Simulation summary

Within DFT-r2SCAN, MnFe4IrGa2 (Pmm2) is found to have a highest magnetic moment on any atom of 3.48 μ_B, a magnetization of 0.00 T, a Fermi-level spin polarization magnitude of 0.00 % and an energetic preference for ferromagnetism over the lowest-lying alternative ordering of -9 meV per magnetic atom. Y2CoRu3 (R-3m, #166) was studied in DFT-r2SCAN, where its highest magnetic moment on any atom equals 1.59 μ_B, its magnetization equals 0.09 T, its Fermi-level spin polarization magnitude equals 29 % and its energetic preference for ferromagnetism over the lowest-lying alternative ordering equals 29 meV per magnetic atom. La2Cu2O5 (Pbam, #55) was studied in r2SCAN+U, where its highest magnetic moment on any atom equals 0.59 μ_B, its magnetization equals 0.00 T and its energetic preference for ferromagnetism over the lowest-lying alternative ordering equals -161 meV per magnetic atom. Within DFT-r2SCAN, Co3Ni4Pt (P4/mmm, #123) is found to have a highest magnetic moment on any atom of 2.14 μ_B, a magnetization of 1.20 T, a Fermi-level spin polarization magnitude of 64 % and an energetic preference for ferromagnetism over the lowest-lying alternative ordering of 68 meV per magnetic atom. Within r2SCAN+rVV10, CrPS4 (C2/m, #12) is found to have a highest magnetic moment on any atom of 2.72 μ_B, a magnetization of 0.00 T and an energetic preference for ferromagnetism over the lowest-lying alternative ordering of -1 meV per magnetic atom. Measurements on it find an ordered moment of 2.8 μB (for Cr, 3 K, neutron powder diffraction). KTi2F7 (P2/m) was studied in r2SCAN+U, where its highest magnetic moment on any atom equals 0.73 μ_B, its magnetization equals 0.00 T and its energetic preference for ferromagnetism over the lowest-lying alternative ordering equals -13 meV per magnetic atom. Within r2SCAN+rVV10, GaCrGeS5 (P1) (remark: the magnetic order is undecided) is found to have a highest magnetic moment on any atom of 2.78 μ_B, a magnetization of 0.21 T and an energetic preference for ferromagnetism over the lowest-lying alternative ordering of 0.0 meV per magnetic atom. Within DFT-r2SCAN, Ag2CrF6 (P321, #150) is found to have a highest magnetic moment on any atom of 2.15 μ_B, a magnetization of 0.18 T and an energetic preference for ferromagnetism over the lowest-lying alternative ordering of 61 meV per magnetic atom. Within DFT-r2SCAN, CuNi7S16 (R-3, #148) is found to have a highest magnetic moment on any atom of 1.28 μ_B, a magnetization of 0.07 T, a Fermi-level spin polarization magnitude of 10 % and an energetic preference for ferromagnetism over the lowest-lying alternative ordering of -63 meV per magnetic atom. Within DFT-r2SCAN, ScNiH3 (Cmcm, #63) (remark: the magnetic order is undecided) is found to have a highest magnetic moment on any atom of 0.51 μ_B, a magnetization of 0.21 T, a Fermi-level spin polarization magnitude of 40 % and an energetic preference for ferromagnetism over the lowest-lying alternative ordering of 2 meV per magnetic atom. Within r2SCAN+rVV10, Ni6AlTe2 (I4mm, #107) (remark: the magnetic order is undecided) is found to have a highest magnetic moment on any atom of 0.24 μ_B, a magnetization of 0.00 T, a Fermi-level spin polarization magnitude of 0.00 % and an energetic preference for ferromagnetism over the lowest-lying alternative ordering of 0.0 meV per magnetic atom. CrRu4 (R-3m) was studied in DFT-r2SCAN, where its highest magnetic moment on any atom equals 2.58 μ_B, its magnetization equals 0.00 T, its Fermi-level spin polarization magnitude equals 0.00 % and its energetic preference for ferromagnetism over the lowest-lying alternative ordering equals -212 meV per magnetic atom. CaNi3B (Pm-3m) was studied in DFT-r2SCAN, where its highest magnetic moment on any atom equals 0.26 μ_B, its magnetization equals 0.15 T, its Fermi-level spin polarization magnitude equals 33 % and its energetic preference for ferromagnetism over the lowest-lying alternative ordering equals 6 meV per magnetic atom. Within r2SCAN+rVV10, TiMnAuP (Amm2, #38) is found to have a highest magnetic moment on any atom of 3.73 μ_B, a magnetization of 0.00 T, a Fermi-level spin polarization magnitude of 0.00 % and an energetic preference for ferromagnetism over the lowest-lying alternative ordering of -10 meV per magnetic atom. Within r2SCAN+rVV10, Cr2RuS5 (P-1, #2) is found to have a highest magnetic moment on any atom of 2.61 μ_B, a magnetization of 0.00 T, a Fermi-level spin polarization magnitude of 0.00 % and an energetic preference for ferromagnetism over the lowest-lying alternative ordering of -18 meV per magnetic atom. CrS2 (C2/m) was studied in r2SCAN+rVV10, where its highest magnetic moment on any atom equals 2.76 μ_B, its magnetization equals 0.00 T and its energetic preference for ferromagnetism over the lowest-lying alternative ordering equals -10.1 meV per magnetic atom. Within r2SCAN+rVV10, MoMn3As3 (C2/m, #12) (remark: the magnetic order is undecided) is found to have a highest magnetic moment on any atom of 3.75 μ_B, a magnetization of 0.79 T, a Fermi-level spin polarization magnitude of 6 % and an energetic preference for ferromagnetism over the lowest-lying alternative ordering of -22 meV per magnetic atom. Sr3RhO5 (P4/mbm) was studied in DFT-r2SCAN (remark: the magnetic order is undecided), where its highest magnetic moment on any atom equals 0.51 μ_B, its magnetization equals 0.09 T, its Fermi-level spin polarization magnitude equals 100 % and its energetic preference for ferromagnetism over the lowest-lying alternative ordering equals 0.0 meV per magnetic atom. Within DFT-r2SCAN, Li23PdTe12 (Pmm2, #25) (remark: the magnetic order is undecided) is found to have a highest magnetic moment on any atom of 0.24 μ_B, a magnetization of 0.01 T, a Fermi-level spin polarization magnitude of 49 % and an energetic preference for ferromagnetism over the lowest-lying alternative ordering of 4 meV per magnetic atom. Mn2Fe5GaN8 (I-4m2, #119) was studied in DFT-r2SCAN (remark: the magnetic order is undecided), where its highest magnetic moment on any atom equals 3.20 μ_B, its magnetization equals 0.20 T and its Fermi-level spin polarization magnitude equals 97 %. Within DFT-r2SCAN, Mn4Fe2Ga3 (P-3m1, #164) is found to have a highest magnetic moment on any atom of 3.48 μ_B, a magnetization of 1.80 T, a Fermi-level spin polarization magnitude of 35 % and an energetic preference for ferromagnetism over the lowest-lying alternative ordering of 20 meV per magnetic atom. Within DFT-r2SCAN, Mn7InN2 (P4/mmm, #123) is found to have a highest magnetic moment on any atom of 4.04 μ_B, a magnetization of 0.23 T, a Fermi-level spin polarization magnitude of 23 % and an energetic preference for ferromagnetism over the lowest-lying alternative ordering of -85 meV per magnetic atom. Within DFT-r2SCAN, Fe3CoB3 (Cmcm, #63) (remark: the magnetic order is undecided) is found to have a highest magnetic moment on any atom of 2.84 μ_B, a magnetization of 1.39 T, a Fermi-level spin polarization magnitude of 7 % and an energetic preference for ferromagnetism over the lowest-lying alternative ordering of 1 meV per magnetic atom. Within r2SCAN+U, TlMnAuO5 (Pbam, #55) is found to have a highest magnetic moment on any atom of 2.51 μ_B, a magnetization of 0.00 T and an energetic preference for ferromagnetism over the lowest-lying alternative ordering of -23 meV per magnetic atom. VO (Pmmn, #59) was studied in DFT-HSE06, where its highest magnetic moment on any atom equals 2.16 μ_B, its magnetization equals 0.00 T and its energetic preference for ferromagnetism over the lowest-lying alternative ordering equals -357 meV per magnetic atom. Within DFT-r2SCAN, ScZr2In (P4/mmm) is found to have a highest magnetic moment on any atom of 0.40 μ_B, a magnetization of 0.00 T, a Fermi-level spin polarization magnitude of 0.00 % and an energetic preference for ferromagnetism over the lowest-lying alternative ordering of -10 meV per magnetic atom. ordered FeGa1.5Al2.5 (R-3m, #166) was studied in DFT-r2SCAN, where its highest magnetic moment on any atom equals 1.76 μ_B, its magnetization equals 0.25 T, its Fermi-level spin polarization magnitude equals 65 % and its energetic preference for ferromagnetism over the lowest-lying alternative ordering equals 226 meV per magnetic atom. RuO3 (Pnma, #62) was studied in r2SCAN+rVV10, where its highest magnetic moment on any atom equals 0.52 μ_B, its magnetization equals 0.00 T, its Fermi-level spin polarization magnitude equals 0.00 % and its energetic preference for ferromagnetism over the lowest-lying alternative ordering equals -8.2 meV per magnetic atom. YMnO2(BO3) (C2/m, #12) was studied in r2SCAN+U, where its highest magnetic moment on any atom equals 2.58 μ_B, its magnetization equals 0.00 T and its energetic preference for ferromagnetism over the lowest-lying alternative ordering equals -16 meV per magnetic atom. W2FeB2 (Immm, #71) was studied in DFT-r2SCAN (remark: the magnetic order is undecided), where its highest magnetic moment on any atom equals 1.61 μ_B, its magnetization equals 0.35 T, its Fermi-level spin polarization magnitude equals 16 % and its energetic preference for ferromagnetism over the lowest-lying alternative ordering equals -2 meV per magnetic atom. CaMoO3 (Cmcm, #63) was studied in r2SCAN+U, where its highest magnetic moment on any atom equals 0.96 μ_B, its magnetization equals 0.00 T and its energetic preference for ferromagnetism over the lowest-lying alternative ordering equals -45 meV per magnetic atom. Ti4VGe3 (P-31m, #162) was studied in DFT-r2SCAN, where its highest magnetic moment on any atom equals 0.66 μ_B, its magnetization equals 0.05 T, its Fermi-level spin polarization magnitude equals 0.00 % and its energetic preference for ferromagnetism over the lowest-lying alternative ordering equals 6 meV per magnetic atom.